Calculated properties

r2SCAN predicts that BaZnSnF6 (P3) has a square root of the c-axis mean-square displacement (MSD) of F at 298 K of 0.143 Å and an rms vibrational amplitude of fluorine in a direction perpendicular to c at 298 K of 0.150 Å.
r²SCAN+rVV10 predicts that orthorhombic NaLa(CO3)2 (#26) has a magnetization M of 0.00 μB per atom.
r2SCAN predicts that trigonal Mg3Ga2O4 (#164) has a V/N of 11.1 Å^3/atom.
HSE06 predicts that the (010) surface of AgMnPO4 (P-1) (ending in Ag over O (out of AgO), Ag (out of AgO) and PO, from the bulk band edges) has a surface electron affinity of 2.92 eV.
r²SCAN+rVV10 gives rhombohedral BiMnSe2 (#166) an unscreened Drude plasma frequency ħω_p of 4.94 eV, a lowest unscreened intraband plasma energy over electric-field directions of 3.53 eV, a lowest plasmon energy ħω_pl of 17.88 eV, a solar-weighted absorptance of an optically thick sample of 42 %, a daylight transmission at 10 nm thickness of 35 % and a bandwidth of hyperbolic dispersion of 0.00 eV.
r2SCAN gives graţianite (Bi2MnS4) a calculated electronic band gap of 1.31 eV.
HSE06 predicts that Ga2Te2ICl (Cm) has a calculated lowest direct bandgap of 1.85 eV, a bandgap calculated with spin–orbit coupling (SOC) of 1.31 eV and a calculated lowest direct energy gap with spin–orbit effects of 1.72 eV.
r²SCAN+rVV10 gives cubic AlSb (aluminum antimonide) (#216) a shear modulus of 32.3 GPa, a Young's modulus of elasticity of 81.5 GPa, a Poisson's ratio (μ) of 0.26, a crystal density of 4.23 g/cm^3, a bulk modulus −V(∂P/∂V) of 57.3 GPa and an elastic anisotropy index Aᵁ of 0.46. In experiments on it, the shear modulus is 31.9 GPa, the Young's modulus is 79.4 GPa (zincblende, isotropic polycrystal average), the Poisson's ratio is 0.268 (isotropic average of measured elastic constants), the density is 4.2176 g/cm³ (289 K, specific gravity 16/4 C) and the bulk modulus is 58 GPa (zincblende).